Within HSE06, tetragonal LuTiGa (P4/nmm) (remark: without LO-TO splitting) is found to have a highest zone-center phonon frequency of 264 cm⁻¹. Within MACE-MPA-0 (machine-learned potential), tetragonal LaMn2Ga2 (I4/mmm) (remark: not the ground state; without LO-TO splitting) is found to have a highest zone-center phonon frequency of 210 cm⁻¹. Within PET-OMat-S (machine-learned potential), La2GaTe (P4/mmm) (remark: without LO-TO splitting) is found to have a highest zone-center phonon frequency of 149 cm⁻¹. Within SevenNet-l3i5+D3(BJ) (machine-learned potential), SiP (R-3m) (at 4.5 GPa) (remark: without LO-TO splitting) is found to have a highest zone-center phonon frequency of 527 cm⁻¹. As measured, SiP (Cmc21) at ambient pressure has a highest zone-centre phonon of 554 cm⁻¹ (polarised Raman).